## rhombohedral NdAlO$_{3}$ (space group R$\bar{3}$c, No. 167)
r2SCAN0 results
remark: 4f levels left out
computed band gap: 6.85 eV

## orthorhombic Be$_{2}$PN$_{3}$ (space group Cmc2$_{1}$, No. 36), +0.75% uniaxial strain along [001]
PBEsol results
computed band gap: 4.72 eV

## rhombohedral RuCo$_{2}$Ni$_{2}$ (space group R$\bar{3}$m, No. 166), +1.6% biaxial strain in the (0001) plane, other dimensions held
r2SCAN results
computed band gap: 0.00 eV

## InGa5Al2As8 (space group R3m)
HSE06 results
computed band gap: 1.02 eV

## monoclinic SrMgAg$_{2}$In$_{2}$ (space group C2/m, No. 12)
AM05 results
computed band gap: 0.00 eV

## monoclinic Fe$_{4}$Pt$_{2}$Pd$_{2}$Ni (space group C2/m, No. 12), (100) face, 5.4 Å film
HSE06 results
computed band gap: 0.00 eV

## MgMnO3 (space group R-3)
GW (G0W0@r2SCAN) results
computed band gap: 3.70 eV

## PdSeO4 (space group C2/c)
WC results
computed band gap: 1.21 eV

## CoSb2-type RhP$_{2}$, start: r²SCAN
GW (G0W0@r2SCAN) results
computed band gap: 0.86 eV
measured: optical gap = 1.0 eV (powder, 298 K, approximate, diffuse reflectance)

## Ag3ReBr2F6 (space group C2/m)
HSE06 results
computed band gap: 1.42 eV

## CsNdTe2 (space group R-3m)
HSE06 results
remark: 4f levels left out
computed band gap: 1.88 eV

## perovskite CoInO$_{3}$ (space group Pnma, No. 62)
HSE06 results
computed band gap: 3.03 eV

## Al2O3 (space group Pna21)
HSE06 results
computed band gap: 7.00 eV
measured: Al2O3 (R-3c): band gap = 9.0 eV

## TiNbO4 (space group P21/c)
HSE06 results
computed band gap: 0.98 eV

## Ca16CeZr15O48 (space group P-1)
r2SCAN0 results
computed band gap: 5.88 eV

## triclinic Zn$_{2}$SiGePAs$_{3}$ (space group P1, No. 1)
HSE06 results
computed band gap: 1.58 eV